Simulation summary

We ran r2SCAN+rVV10 with independent particles and HSE06's gap, at long wavelengths on AgI (space group F-43m) (on the r2SCAN+rVV10 structure) and found that its refraction index is 2.15 and its linear birefringence is 0.000. As measured, it has a refractive index of 2.22 (sphalerite, at 589 nm). As measured, AgI (iodyrite, P63mc) has a size of the birefringence of 0.01 (single crystal, at 589 nm). When ordered MgTe0.75S0.25 (space group #25) is calculated with r2SCAN, of the electrons alone, at long wavelengths, the refraction index is 2.187 and the linear birefringence is 0.003. We ran HSE06 on KTA (KTiO(AsO4)) (space group #33) (remark: of the electrons alone, at long wavelengths) and found that its refraction index is 1.79 and its linear birefringence is 0.0844. Experimentally, it has a size of the birefringence of 0.0863 (at 1064 nm). When neodymium(III) phosphate (NdPO4) (space group #14) is calculated with r²SCAN (remark: of the electrons alone, at long wavelengths), the refraction index is 1.82 and the linear birefringence is 0.0696. When it is measured, the refractive index is 1.795 (monazite, at 589 nm, middle principal value, natural mineral). When double perovskite strontium yttrium tantalate is calculated with RPBE (remark: of the electrons alone, at long wavelengths), the refraction index is 2.08 and the linear birefringence is 0.0102. We ran revPBE on strontium yttrium niobate (Sr2YNbO6) (space group #14) (remark: of the electrons alone, at long wavelengths) and found that its refraction index is 2.13 and its linear birefringence is 0.0109. We ran r2SCANh, of the electrons alone, at long wavelengths on Bi2 O9 Ti3 (space group #9) and found that its refraction index is 2.413 and its linear birefringence is 0.115. When tremolite (Ca2Mg5Si8O22(OH)2) (using r2SCAN+D4 cell and atomic positions) is calculated with r²SCAN (remark: of the electrons alone, at long wavelengths), the refraction index is 1.62 and the linear birefringence is 0.0304. Experiment gives it a refractive index of 1.622 (tremolite, single crystal, at 589 nm, mean of principal indices) and a size of the birefringence of 0.0265 (tremolite, single crystal).